Calculated properties

r2SCAN run on MgBeO2 [Pna21] (remark: signs depend on the cell's orientation) finished: nonlinear optical coefficient d33 = -0.98 pm/V, nonlinear optical coefficient d31 = 0.46 pm/V, nonlinear optical coefficient d32 = 0.14 pm/V
r2SCAN+rVV10 shifted to the HSE06 gap run on CsEr2Ag3Te5 [Cmcm] finished: RI (long-wavelength limit) = 2.87, ion-clamped dielectric constant = 8.24, real refractive index (589 nm) = 3.45, long-wavelength refractive-index anisotropy = 0.143, Δn(589 nm) = 0.210, direct optical absorption onset E_onset at 1 μm⁻¹ = 2.12 eV
HSE06 run on ZnNiCrO(PO4)2 [Pnma] finished: calculated band gap Eg = 2.46 eV
r2SCAN+U run on Rb2MoF6 [P-3m1] finished: width of the fully spin-polarized energy window below the VBM = 2.99 eV, energy of the other spin channel's band edge above the conduction band minimum = 1.04 eV
r2SCAN run on Ca2YCu2 [P4/mbm] finished: dNN(Cu–Cu) = 2.44 angstrom, minimum Y–Cu interatomic distance = 2.99 angstrom, minimum Ca–Cu interatomic distance = 3.13 angstrom
r2SCAN run on orthorhombic perovskite SrNbO3 finished: volume per atom = 13.1 Å³ per atom; vs observed: volume = 13.07 Å³/atom (diffraction)
optB86b-vdW run on Ta2AlCo5 [C222], +2.4% uniaxial strain along [100], other dimensions held finished: density of states N(E) averaged over approximately EF ± 0.2 eV = 0.971 states/eV per atom, near-EF spin polarization = -32.29 %, maximum site-projected spin moment = 0.971 μB
r2SCAN+rVV10 run on Na2PuCl5 [Cmcm] finished: electron density-of-states effective mass = 8.2 m₀, conduction band effective density of states Nc at room temperature = 5.9e+20 per cm³, spacing of the two lowest conduction bands in the spin channel of the CBM = 0.00 eV, ΔE from CBM to opposite-spin CBM = 1.62 eV, hole mass = 42 m₀, hole DOS mass mdh = 16 m₀
HSE06 run on Ti2PdB2 [Cmmm] finished: density of states N(E) averaged over approximately EF ± 0.2 eV = 0.406 states/eV per atom
r2SCAN+rVV10 run on VP5O15 [P21/m] finished: volume per atom = 13.6 Å³ per atom
r2SCAN run on Pt5Ag2Zn [I4/mmm] finished: ΔEf = -0.18 eV atom⁻¹
PBEsol run on wurtzite MgS [P63mc] finished: effective mass of electrons = 0.25 m₀
r2SCAN run on Ga7As2Sb5 [R3m] finished: lowest optical-branch frequency at the BZ center (negative for an imaginary mode) = 29.10 1/cm, average κL at room temperature = 19.45 W/mK, phonon thermal conductivity perpendicular to the c-axis at room temperature = 20.70 W/mK, phonon thermal conductivity along the c-axis at room temperature = 16.96 W/mK, lattice thermal conductivity (κxx + κyy + κzz)/3 at room temperature with one isotope per element = 19.83 W/mK
r2SCAN run on Ti2Co3Pt3 [Pmmm] finished: magnetic moment per atom = 0.34 μB/atom
G₀W₀@HSE06 with spin-orbit coupling run on ZnIn2SnSb4 [I-42m], start: HSE06 finished: energy margin of the topological classification (G0W0) = 0.20 eV, signed inversion gap at the G0W0 level (negative when bands are inverted) = 0.20 eV
r2SCAN run on FeRu3Pt4 [I4/mmm] (remark: not the ground state) finished: density of states N(E) averaged over approximately EF ± 0.4 eV = 0.993 states/eV per atom, near-EF spin polarization = 1.63 %, maximum site-projected spin moment = 3.481 μB
PET-OMAD-S (machine-learned potential) run on Rb4ZnSb2 [R-3m] finished: volume per atom = 45.8 Å³ per atom
r2SCAN run on γ-Si3N4 [Fd-3m] finished: main Raman peak position = 527 1/cm, Raman peak area percent (strongest line) = 46, scattering efficiency of the strongest Raman-active phonon = 23 ×10⁻⁹ per cm per sr, total Raman scattering efficiency = 50 ×10⁻⁹ per cm per sr, mean optical dielectric constant = 4.90; vs observed: Si3N4 (P63/m): electronic permittivity = 4
r2SCAN run on Ba2Cu3O6 [P2/m] finished: electron density-of-states effective mass = 2.4 m₀, conduction band effective density of states Nc at room temperature = 9.3e+19 per cm³, spacing of the two lowest conduction bands in the spin channel of the CBM = 0.09 eV, hole mass = 4.2 m₀, hole DOS mass mdh = 5.2 m₀, Nv at room temperature = 3e+20 per cm³
r2SCAN run on Co3Ir [Pnma] finished: ΔEf = 0.01 eV atom⁻¹
r2SCAN run on Sc2CO [R-3m] finished: B/G = 1.36, longitudinal acoustic velocity = 9.16 km s⁻¹, transverse elastic wave velocity vt = 5.59 km s⁻¹, average sound velocity = 6.17 km s⁻¹, Debye temperature TD = 803 K, theoretical minimum κL = 2.2 W/mK
r2SCAN run on Mg2InPN4 [Pmn21] finished: band gap pressure coefficient = 42.2 meV/GPa, calculated band-gap deformation potential dE_g/d ln V = -6.62 eV, calculated dE_g^dir/d ln V = -6.62 eV, bulk modulus = 157 GPa
r2SCAN run on rock-salt RbF finished: ΔEf = -2.87 eV atom⁻¹; vs observed: formation enthalpy = -131.9 kcal/mol (298 K)
AMSET without the carriers' screening of phonons (r2SCAN's bands fitted to HSE06's, with spin-orbit coupling) run on FeAsP [Pmn21], temperature: 900, bands: hse06, carriers: holes, doping: 19 finished: AMSET-predicted Seebeck coefficient α at nh = 10¹⁹ cm⁻³ and T = 900 K = 518 uV/K, p-type PF_max (AMSET, 900 K) = 64.6 μW/(cm K²), p-type PF_max (AMSET, best axis, 900 K) = 112.3 μW/(cm K²), ratio of the maximum p-type power factor along the best axis to the worst-axis power factor at the same carrier concentration (AMSET, 900 K) = 3.6, ZT_max (p-type, T = 900 K, κph assumed) = 2.14
r2SCAN run on BaNb2As2 [I4/mmm] finished: σ_abs/V for a small spherical nanoparticle in water at λ = 400–700 nm = 13 μm²/μm³, σ_abs/V for a small spherical nanoparticle in water at λ = 700–1350 nm = 7.4 μm²/μm³
r2SCAN run on Ca2YNbO6 [P21/c], for T = 300 K finished: frequency at which the normalised accumulated lattice thermal conductivity reaches 50% = 67 1/cm, frequency at which the normalised accumulated lattice thermal conductivity reaches 90% = 249 1/cm
r2SCAN run on LaGaOS2 [Pca21] (remark: signs depend on the cell's orientation) finished: nonlinear optical coefficient d33 = -7.67 pm/V, nonlinear optical coefficient d32 = 4.81 pm/V, nonlinear optical coefficient d31 = 1.67 pm/V
r2SCAN+rVV10 run on I41/amd ZrSiO4(110) on P42/mbc SeO2(100) finished: W_sep = 0.444 J m-2, shortest interfacial contact distance = 2.37 angstrom, interface dipole = 0.756 eV
r2SCAN run on RuNiZnGa [F-43m] finished: lattice constant a = 5.864 angstrom, mass density = 9.712 g/cm3, average nearest-neighbor distance ⟨dNN⟩ = 2.539 angstrom
r2SCAN run on W2CuAl5 [P-4m2] finished: magnetic moment per atom = 0.00 μB/atom
r2SCAN run on PdPtAuAl [P4mm] finished: Fermi-level DOS projected onto Pd 4d orbitals (per eV per Pd atom) = 0.19, Fermi-level DOS projected onto Pt 5d orbitals (per eV per Pt atom) = 0.23, Fermi-level DOS projected onto Au 5d orbitals (per eV per Au atom) = 0.10, Fermi-level DOS projected onto Al 3p orbitals (per eV per Al atom) = 0.28
r2SCAN+U run on Ba2CrO4 [P21/m] finished: average Bader volume of Ba = 23.8 Å3, average Bader volume of Cr = 8.5 Å3, average Bader volume of O = 16.0 Å3